Computed values

PBEsol+DMFT run on tetragonal AsNb₄Ni(101) (P4/mcc), 3.9-Å-thick slab finished: γ = 11.796 mJ/(mol K²)
PBEsol+DMFT run on tetragonal FeNb₂(100) (I4/mmm), 6.2-Å-thick slab finished: γ = 28.026 mJ/(mol K²)
PBEsol+DMFT run on trigonal NbSe₆Te₂Zr₃ (P3m1) finished: γ = 14.21 mJ/(mol K²)
PBEsol+DMFT run on tetragonal Al₃Co₄Sn (P4/mmm), using the Co₄Al₃Ge cell parameters finished: γ = 20.896 mJ/(mol K²)
PBEsol+DMFT run on B2 cobalt monosilicide (CoSi), ε_biax = -2.25% in the (001) plane finished: γ = 8.422 mJ/(mol K²) [measured: unstrained CoSi (B20, P213): Sommerfeld coefficient = 1.1 mJ/(mol K²)]
PBEsol+DMFT run on rhombohedral Co₂FeNi₂ (R3m), +1.5% biaxial strain parallel to (0001), zero out-of-plane strain finished: γ = 83.45 mJ/(mol K²)
PBEsol+DMFT run on FeB2 (P63/mmc) finished: γ = 3.555 mJ/(mol K²)
PBEsol+DMFT run on 1T-MoTe2 (P-3m1), on the lattice of VTe2 finished: γ = 4.815 mJ/(mol K²)
PBEsol+DMFT run on TiMo8 (I4/mmm) finished: γ = 13.050 mJ/(mol K²)
PBEsol+DMFT run on monoclinic Cd₄Cu₂OS₅ (C2/m), at 5 gigapascals finished: γ = 2.10 mJ/(mol K²)
PBEsol+DMFT run on cubic InNiSb(110) (F4̄3m), 8.7-Å-thick slab finished: γ = 3.072 mJ/(mol K²)
PBEsol+DMFT run on tetragonal SiTiZr (I4/mmm) finished: γ = 8.313 mJ/(mol K²)
PBEsol+DMFT run on Co3AgCu4 (Cm), +3.38% shear strain between [100] and [010] finished: γ = 138.56 mJ/(mol K²)
PBEsol+DMFT run on tetragonal P₂Ru₂Y (I4/mmm), shear strain of +2.25% between the [100] and [001] directions finished: γ = 4.745 mJ/(mol K²)
PBEsol+DMFT run on hexagonal Al₃Rh (P6₃/mmc) finished: γ = 1.692 mJ/(mol K²)
PBEsol+DMFT run on cubic Co₇Cu (Fm3̄m) finished: γ = 192.40 mJ/(mol K²)
PBEsol+DMFT run on hexagonal InNi₃ (P6₃/mmc), [0001] axis strained by -2.4%, remaining dimensions unchanged finished: γ = 27.120 mJ/(mol K²) [measured: InNi3 (P63/mmc): Sommerfeld coefficient = 51.6 mJ/(mol K²) (with the phonons' share taken from Ni₃Sn, at a low temperature, from the heat capacity, on a sintered polycrystal)]
PBEsol+DMFT run on D022 vanadium trialuminide (VAl3), ε_biax = +2% in the (110) plane finished: γ = 3.260 mJ/(mol K²)
PBEsol+DMFT run on TaCo2 (Fd-3m), -3% uniaxial strain along [111] finished: γ = 17.646 mJ/(mol K²)
PBEsol+DMFT run on hexagonal B₂Co₃Sc (P6/mmm) finished: γ = 8.616 mJ/(mol K²)
PBEsol+DMFT run on Nb3Te2 (I4/mmm) finished: γ = 5.965 mJ/(mol K²)
PBEsol+DMFT run on orthorhombic N₃Sc₂Ti (Cmcm) finished: γ = 3.684 mJ/(mol K²)
PBEsol+DMFT run on orthorhombic Co₃IrNi₂Ru₂ (Pmmm), ε_biax = +1.5% in the (001) plane finished: γ = 91.04 mJ/(mol K²)
PBEsol+DMFT run on orthorhombic ordered La₂Ni₂GeAs₀.₅P₀.₅ (Imm2) finished: γ = 8.394 mJ/(mol K²)